Simulation summary

* orthorhombic CaPtO3 (space group Cmcm, No. 63): r²SCAN phonon contribution to the Helmholtz free energy (T = 50 K) 69 meV atom⁻¹, phonon contribution to the Helmholtz free energy (T = 100 K) 68 meV atom⁻¹, phonon contribution to the Helmholtz free energy (T = 200 K) 60 meV atom⁻¹, phonon contribution to the Helmholtz free energy (T = 298 K) 45 meV atom⁻¹, phonon contribution to the Helmholtz free energy (T = 600 K) -35 meV atom⁻¹, phonon contribution to the Helmholtz free energy (T = 1000 K) -197 meV atom⁻¹
* monoclinic Na2NpSe3 (space group C2/m, No. 12): r2SCAN+rVV10 mean atoms-in-molecules (AIM) charge on Na 0.86 e, mean atoms-in-molecules (AIM) charge on Np 1.92 e, mean atoms-in-molecules (AIM) charge on Se -1.21 e
* trigonal NaLi2LaBi2 (space group P-3m1, No. 164): GGA-PBEsol compression modulus 38 GPa
* hexagonal InS (space group P6_3/mmc, No. 194), 600 K: r2SCAN+rVV10 median phonon group velocity (heat-carrying modes, κ_max direction) 1.5 km/s, median lifetime of the phonons responsible for heat conduction along the easiest heat-flow direction 14 ps
* vertical SnS/PtSe2 heterostructure of monolayers: r2SCAN+rVV10 E_b 19.6 meV/Å^2, interlayer spacing 3.27 Å, interface dipole energy -0.259 eV
* Ba2Ir3SbO12 (space group C2): r²SCAN NN Ir–O separation 1.90 Å, NN Sb–O separation 1.96 Å, NN Ba–O separation 2.71 Å
* monoclinic Li4AlRuO6 (space group C2, No. 5): r²SCAN Curie–Weiss temperature -91 K
* monoclinic Hg3Bi3Te5Se (space group Cm, No. 8): HSE formation energy -0.17 eV atom⁻¹
* cubic Rb4CePa3O12 (space group Im-3m, No. 229): r²SCAN imaginary part of the interband dielectric function at 3 eV 1.4, imaginary part of the interband dielectric function at 5 eV 3.7
* monoclinic Ba3NF3 (space group P2_1/m, No. 11), N self-interstitial: r2SCAN with HSE06 band edges E_ZPL (hole capture, initial charge 0) 1.20 eV, lattice relaxation energy for hole capture by the 0 charge state 0.90 eV, mean phonon energy E_ph for capture of a hole by the 0 charge state 64 meV, lower bound on the Huang–Rhys factor S for hole capture in charge state 0 14.0, classical barrier height E_b for nonradiative h⁺ capture at q = 0 0.02 eV
* cubic LiCaIrH6 (space group F-43m, No. 216): MACE-MPA-0 (machine-learned potential) volume per atom 9.7 Å^3/atom
* monoclinic Tl3In2Cl2Br3 (space group Cm, No. 8), biaxially strained by +2.4% in the (001) plane: HSE calculated smallest direct gap 2.604 eV, strain energy 3.008 meV atom⁻¹, mean in-plane stress (negative in compression) 0.551 GPa
* monoclinic KAl2Br7(001) slab (space group P2_1/c, No. 14), Al termination above Br, from the bulk band edges: HSE surface ionization potential (IP) 7.87 eV
* rhombohedral CsNa2RhCl6 (space group R-3, No. 148), under 6 GPa: GGA-PBEsol calculated E_g 1.89 eV
* SbP3O9 (space group C2221): r²SCAN powder SHG coefficient 0.34 pm/V, max. d_SHG (all polarizations parallel) 0.47 pm/V, Miller δ 0.043 pm/V
* cubic Ti3VN4 (space group Pm-3m, No. 221): r²SCAN formation energy -1.79 eV atom⁻¹
* BeSn2F6 (space group C2/c): r2SCAN+rVV10 shifted to the HSE06 gap direct absorption edge (α = 1 μm⁻¹) 5.36 eV, calculated absorption onset relative to the band gap 0.11 eV, direct absorption edge (α = 10 μm⁻¹) 5.41 eV, α_direct at λ = 589 nm 0.00 per μm, photovoltaic efficiency limit of a 0.5 μm film from direct optical transitions 0.0 %
* triclinic TlSbSeS (space group P-1, No. 2): r2SCAN+rVV10 electric field gradient V_zz at Tl 6.35 ×10²¹ V/m², EFG asymmetry (Tl) 0.49, electric field gradient V_zz at Sb -23.3 ×10²¹ V/m², EFG asymmetry (Sb) 0.53, magnitude of the Sb quadrupole coupling constant 305 MHz, highest pure quadrupole resonance frequency of antimony 87.3 MHz
* triclinic Sn(IO3)4 (space group P-1, No. 2), Cr substituting for Sn: r2SCAN+rVV10 with HSE06 band edges (-3/-4) transition level above the valence band 4.13 eV, (-3/-4) transition level below the conduction band 0.08 eV
* hexagonal LiAsF6·3H2O (space group P6_3mc, No. 186), conduction electrons: HSE06 with spin–orbit coupling Seebeck coefficient (1e+18 cm⁻³ doping, 600 K) -573 μV K⁻¹, Seebeck coefficient (1e+19 cm⁻³ doping, 600 K) -376 μV K⁻¹, Seebeck coefficient (1e+20 cm⁻³ doping, 600 K) -188 μV K⁻¹, Seebeck coefficient (1e+21 cm⁻³ doping, 600 K) -51 μV K⁻¹
* wurtzite BP, uniaxial strain ε = -1.6% along [11-20]: GGA-PBEsol (remark: without LO-TO splitting) ω_max(Γ) 826 cm^-1 [experiment: unstrained BP (zinc blende, F-43m): highest zone-centre phonon 794 cm⁻¹ (300 K, Raman scattering)]
* NaNO2 (space group Imm2): GGA-PBEsol unit-cell edge length a 3.562 Å, lattice parameter b 5.412 Å, lattice parameter c 5.527 Å [experiment: a = 3.502, b = 5.379, c = 5.521 Å (30 K, diffraction, on the paper's own axes)]
* Cmcm Pd3Te2(010) deposited on P-3m1 MgI2(01-11): r2SCAN+rVV10 with HSE06 band edges (remark: this method failed a lab check: a barrier's change between two metals on one substrate) n-type Schottky barrier 2.17 eV, p-type Schottky barrier 1.97 eV
* monoclinic Ga2O3, complex formed by Ca substituting for Ga and C substituting for O: r²SCAN (remark: the host may rearrange around C_O–Ca_Ga(+1); the host may rearrange around C_O(+2)) binding energy E_b for C_O^{+2} + Ca_Ga^{-1} → (C_O–Ca_Ga)^{+1} (> 0 is attractive) 1.11 eV
* ZrCu (space group Cm): r²SCAN volume per atom 17.4 Å^3/atom
* monoclinic CaGe(PO4)2 (space group C2/c, No. 15), 300 K: r²SCAN 50% quantile of the κ_L-weighted phonon frequency distribution for a 100 nm grain size 94 cm^-1, 90% quantile of the κ_L-weighted phonon frequency distribution for a 100 nm grain size 311 cm^-1
* orthorhombic CoAsO4 (space group Pnc2, No. 30), neutral missing O atom (next to 1 As and 2 Co), supercell of 48 atoms: HSE calculated largest eigenvalue gap in the neighborhood of the Fermi level 2.231 eV, calculated electronic gap between occupied and empty levels 2.231 eV
* monoclinic PdRhO4 (space group P2_1/c, No. 14): r²SCAN mean atoms-in-molecules (AIM) charge on Pd 1.56 e, mean atoms-in-molecules (AIM) charge on Rh 1.72 e, mean atoms-in-molecules (AIM) charge on O -0.82 e
* CuAlSnS4 (space group Imma), electrons: HSE06 with spin–orbit coupling Seebeck coefficient (1e+18 cm⁻³ doping, 300 K) -478 μV K⁻¹, Seebeck coefficient (1e+19 cm⁻³ doping, 300 K) -283 μV K⁻¹, Seebeck coefficient (1e+20 cm⁻³ doping, 300 K) -105 μV K⁻¹, Seebeck coefficient (1e+21 cm⁻³ doping, 300 K) -24 μV K⁻¹
* P42/mnm TaO2(101) on Fd-3m Si(111): r2SCAN+rVV10 shortest interfacial contact distance 1.71 Å, interface dipole potential -1.57 eV
* hexagonal WCrIr6 (space group P-6m2, No. 187): r²SCAN (remark: metallic, and in good metals electrons carry most of the heat) B/G 1.82, longitudinal speed of sound 5.41 km/s, speed of sound (transverse waves) 3.05 km/s, average acoustic velocity 3.39 km/s, T_Debye 418 K, minimum phonon thermal conductivity 1.1 W/(m K)
* tetragonal Ag4TiSe4 (space group I-42m, No. 121): r2SCAN+rVV10 electric field gradient V_zz at Ti 0.80 ×10²¹ V/m², EFG asymmetry (Ti) 0.00, magnitude of the Ti quadrupole coupling constant 4.80 MHz, highest pure quadrupole resonance frequency of titanium 1.03 MHz, electric field gradient V_zz at Se -1.91 ×10²¹ V/m², EFG asymmetry (Se) 0.44